DFT results

| Crystal | Symmetry | Case | Method | Volume [Å³ per atom] | observed |
|---|---|---|---|---|---|
| Ge1 Sb4 Se4 | P-3m1 | - | r²SCAN+rVV10 | 27.2 | - |
| C10H8O6Zn | C2/c | - | r²SCAN+rVV10 | 10.0 | - |
| Br6 Cd1 Rb1 Sn1 | P-31c | - | r²SCAN+rVV10 | 36.1 | - |
| Cr3 Ir12 Mn1 | P4/mmm | - | r²SCAN | 13.8 | - |
| In3 Se1 | R-3m | - | r²SCAN+rVV10 | 26.1 | - |
| N11 P6 Rb3 | P4132 | - | r²SCAN | 14.6 | - |
| Ga2 Ge1 Te1 | I-42d | - | GGA-PBEsol | 26.3 | - |
| F7 Ho1 Ir1 | P21 | - | r²SCAN | 14.0 | - |
| Ba2 In6 Sn3 | P-62m | - | r²SCAN | 31.6 | - |
| Ga4 Mg3 Rh2 | C2/m | - | r²SCAN | 16.4 | - |
| B1 In1 N1 P1 | Cm | - | GGA-PBEsol | 15.6 | - |
| In8AlGaP6Bi4 | C2 | - | r²SCAN | 29.1 | - |
| aluminium | - | - | revPBE | 16.7 | volume 16.60 Å³/atom (diffraction) |
| iridium | - | -0.8% [110] uniaxial strain | GFN1-xTB (tight binding) | 15.2 | unstrained Ir (Fm-3m): volume 14.15 Å³/atom (diffraction) |
| Hf1 In3 N4 | Pm-3m | biaxial ε_∥ = +0.8%, (110) plane | SCAN+rVV10 | 12.7 | - |
| Pd4 Pt3 | Imm2 | - | PET-OMat-S (machine-learned potential) | 15.4 | - |